Experiment gives K3Ta2AsS11 (Cc) an optical gap of 2.21 eV (powder, electronic absorption spectroscopy). K3Ta2AsS11 (Cc, #9) was studied in DFT-r2SCAN, where its calculated least direct gap equals 2.21 eV and its calculated band gap with spin-orbit coupling equals 2.11 eV. CuAuF5 (C2/c, #15) was studied in r2SCAN+rVV10, where its net magnetic moment equals 0.00 μB/atom. Within DFT-r2SCAN, AgCuP2O6 (C2/c) (remark: elastically unstable) is found to have a density of 4.22 g/cm³. Free carriers (electrons) in Cd2OS (Cmc21, #36) was studied in r2SCAN+SOC (remark: The undoped crystal's own electrons and holes change the coefficient by 10 μV/K or more up to 10¹⁸ per cm³ at 600 K and up to 10¹⁹ at 900 K, and the second set's often at heavier doping and lower temperature too. Those values hang on the gap, and on giving electrons and holes the same relaxation time. r2SCAN usually makes a gap too narrow. HSE06 gives these bands a gap of 1.06 eV), where its highest power factor over relaxation time (300 K) equals 1.4 ×10¹⁰ W/(m K² s), its highest power factor over relaxation time (600 K) equals 3.8 ×10¹⁰ W/(m K² s) and its highest power factor over relaxation time (900 K) equals 6.9 ×10¹⁰ W/(m K² s). a film of CaCN2 (01-12) (R-3m) on YCrO3 (100) (Pnma) was studied in r2SCAN+rVV10, where its work of separation equals 1.45 J/m², its shortest distance across equals 2.27 Å and its interface dipole equals -0.51 eV. Within DFT-r2SCAN, EuNi2Cu3 (P6/mmm, #191) is found to have a calculated band gap of 0.00 eV. Within DFT-r2SCAN, TaZnCN (P3m1, #156) is found to have a density of 9.77 g/cm³, an energy above competing phases of 321 meV/atom and a cohesive energy of 5.82 eV/atom. Within DFT-r2SCAN, ordered Mg0.4Cd0.6Se0.4Te0.6 (010) (Imm2, #44) (4.5 Å film) is found to have a surface ionization energy of 5.85 eV. Within r2SCAN+U, Fr2PuF6 (P-3m1) is found to have a volume of 21.9 Å³/atom. Experimentally, CdSb2O6 (P-31m) has a band gap of 3.48 eV (powder, diffuse reflectance). Within DFT-HSE06, CdSb2O6 (P-31m, #162) is found to have a calculated least direct gap of 3.84 eV, a calculated band gap with spin-orbit coupling of 3.53 eV and a calculated least direct gap with spin-orbit coupling of 3.84 eV. Within r2SCAN+rVV10, La4PN2Te2 (C2/m, #12) is found to have a mean Bader basin volume (La) of 22.3 Å³, a mean Bader basin volume (P) of 30.5 Å³, a mean Bader basin volume (N) of 16.8 Å³ and a mean Bader basin volume (Te) of 44.2 Å³. Within DFT-r2SCAN, Sc6As3Se2S (C2/m, #12) is found to have an elastic constant (C46) of -8.5 GPa. Tl4TeCl2 (I-42d, #122) was studied in r2SCAN+rVV10, where its electron mass (in the ab plane) equals 0.32 m_e and its electron mass (along c) equals 0.38 m_e. Within DFT-r2SCAN, LaCu3Pd4O12 (Im-3) is found to have a Curie Weiss temperature of -58 K. P-4m2 CdZnTe2(001) [zincblende (100)] on F-43m InAs(100), fit 3 was studied in r2SCAN+rVV10, where its shortest distance across equals 2.42 Å. Rh3NiGa2 (P-3m1, #164) was studied in PET-OMat-S (machine-learned potential), where its bulk modulus equals 195 GPa. Experimentally, In2O3 (Ia-3) has a bulk modulus of 184 GPa (powder, synchrotron XRD in diamond anvil cell at room temperature). bixbyite In2O3 (Ia-3) was studied in AM05, where its bulk modulus equals 156 GPa. Within M05, ordered Ga0.5Al0.5N (P-4m2, #115) (at 5 GPa) is found to have a calculated band gap of 5.28 eV. Within DFT-r2SCAN, HfAu6Al (C2/m, #12) is found to have a states at the Fermi level per eV per atom of its element (Hf 5d) of 0.56, a states at the Fermi level per eV per atom of its element (Au 5d) of 0.058 and a states at the Fermi level per eV per atom of its element (Al 3p) of 0.24. ordered BaPd2Sn1.5Ge0.5 (P-4m2, #115) was studied in DFT-r2SCAN, where its width of hyperbolic range equals 0.00 eV and its mean interband ε2 from 800 to 2500 nm equals 39. Within DFT-r2SCAN, Hf4Rh12P (Im-3m, #229) is found to have a reflectance (450 nm) of 55 %, a reflectance (550 nm) of 52 %, a reflectance (633 nm) of 49 % and a reflectance (650 nm) of 48 %. ZnAlSbTe (R3m, #160) was studied in r2SCAN+rVV10, where its electron mass (in the ab plane) equals 0.15 m_e and its electron mass (along c) equals 0.19 m_e. Within r2SCAN+U+rVV10 shifted to the HSE06 gap, CoPuBr6 (C2/m, #12) is found to have a refractive index at long wavelengths of 2.04, an electronic permittivity of 4.15, a refractive index at 589 nm of 2.27, a birefringence at long wavelengths of 0.183, a birefringence at 589 nm of 0.462 and an onset of direct absorption at 1 per μm of 2.11 eV. Within DFT-r2SCAN, Fe3Co (P2/m, #10) is found to have an electrons per atom (filled shells, Fe 3d) of 6.8, a band centre from the Fermi level (filled shells, Fe 3d) of -2.50 eV, an electrons per atom (filled shells, Co 3d) of 7.7 and a band centre from the Fermi level (filled shells, Co 3d) of -2.79 eV. Within r2SCAN+rVV10, SiAs2Se7 (P21/c, #14) is found to have a volume of 27.4 Å³/atom. Within r2SCAN+rVV10, non-crystalline Si36.8Zr2.8O23N37.5 (remark: a learned potential made the glass; this method failed its lab check; its conductivities tend to be low) is found to have a Allen-Feldman thermal conductivity (100 K) of 0.437 W/(m K), a Allen-Feldman thermal conductivity (150 K) of 0.690 W/(m K), a Allen-Feldman thermal conductivity (200 K) of 0.885 W/(m K), a Allen-Feldman thermal conductivity (250 K) of 1.03 W/(m K), a Allen-Feldman thermal conductivity (400 K) of 1.30 W/(m K) and a Allen-Feldman thermal conductivity (500 K) of 1.39 W/(m K). C2H6AlF4N5 (Fdd2, #43) was studied in r2SCAN+rVV10 shifted to the HSE06 gap, where its refractive index at 589 nm (along a) equals 1.60, its refractive index at 589 nm (along b) equals 1.66 and its refractive index at 589 nm (along c) equals 1.47. Within DFT-r2SCAN, RbB3O5 (P212121) is found to have a refractive indices for light polarised (along a) of 1.471, a refractive indices for light polarised (along b) of 1.558 and a refractive indices for light polarised (along c) of 1.556. Li2SrPbV2O8 (P-4, #81) was studied in DD-RSH-CAM with spin-orbit coupling, where its calculated excess of the least direct gap over the band gap by DD-RSH-CAM equals 0.00 eV. Within r2SCAN+rVV10 with HSE06 band edges, O on Cl's site in C3H4BN2Cl3 (P-1) (site 2i at 0.26 0.25 0.94, in equilibrium with the phases into which the crystal would decompose) is found to have a formation energy with Fermi level in mid gap of 1.27 eV. CaIn2Ge2 (P-3m1) was studied in DFT-HSE06, where its calculated band gap with spin-orbit coupling equals 0.00 eV. FeRuRh6 (P4/mmm) was studied in DFT-r2SCAN, where its plasma frequency equals 4.67 eV, its rms Fermi velocity equals 3.78 ×10⁵ m/s, its resistivity times mean free path equals 9.36 ×10⁻¹⁶ Ω m², its lowest plasma frequency equals 3.98 eV, its highest plasma frequency equals 4.98 eV and its resistivity times mean free path along best axis equals 8.46 ×10⁻¹⁶ Ω m².